According to DFT (PBEsol), Nb$_2$AuC (R$\bar{3}$m) (+1% (10$\bar{1}$0) biaxial strain) has a mean atomic volume of 15 Å³/atom.
At the DFT (r2SCAN) level, LaZnF$_5$ (C2/c) shows a mean atomic volume of 16 Å³/atom.
At the DFT (LDA) level, ZrAl$_3$ (R$\bar{3}$m) shows a mean atomic volume of 16 Å³/atom. Measurements on ZrAl3 (I4/mmm) find a volume of 17.26 Å³/atom (diffraction).
According to DFT (r2SCAN), Sr3RhAmO6 (R-3c, no. 167) has a mean atomic volume of 15 Å³/atom.
According to WC, CdZn$_3$SnO$_6$ (R3m) has a mean atomic volume of 13 Å³/atom.
At the DFT (r2SCAN) level, ZrSi$_6$C$_3$Ge$_4$ (Imm2) shows a mean atomic volume of 17 Å³/atom.
At the DFT (r2SCAN) level, Mg5Ag3 (P4/mmm) shows a mean atomic volume of 19 Å³/atom.
At the SevenNet-l3i5 (machine-learned potential) level, HfIr (P4/mmm) shows a mean atomic volume of 18 Å³/atom.
According to DFT (r2SCAN), BaPtP (P213) has a mean atomic volume of 24 Å³/atom.
According to HSE06+D3(BJ), VSe$_2$ (R3m) has a mean atomic volume of 19 Å³/atom.
According to DFT (LDA), rock-salt ScSe (Fm-3m) has a mean atomic volume of 19 Å³/atom. Experiment gives it a volume of 20.09 Å³/atom (diffraction).
According to r2SCAN+rVV10, Y$_2$TaTe$_5$ (P$\bar{1}$) has a mean atomic volume of 31 Å³/atom.
According to r2SCAN+rVV10, CsAgCl$_3$ (I4/mmm) has a mean atomic volume of 27 Å³/atom. Experiment gives CsAgCl3 (I4/mmm) a volume of 28.23 Å³/atom (diffraction).
At the DFT (LDA) level, Sn5SSe3Te (R3m) (-0.75% uniaxial strain along [0001]) shows a mean atomic volume of 26 Å³/atom.
According to r2SCAN+rVV10, C$_9$H$_9$ClO (Fdd2) has a mean atomic volume of 10 Å³/atom.
According to PET-OMAD-S (machine-learned potential), Mo3Pb (Pm-3n) has a mean atomic volume of 17 Å³/atom.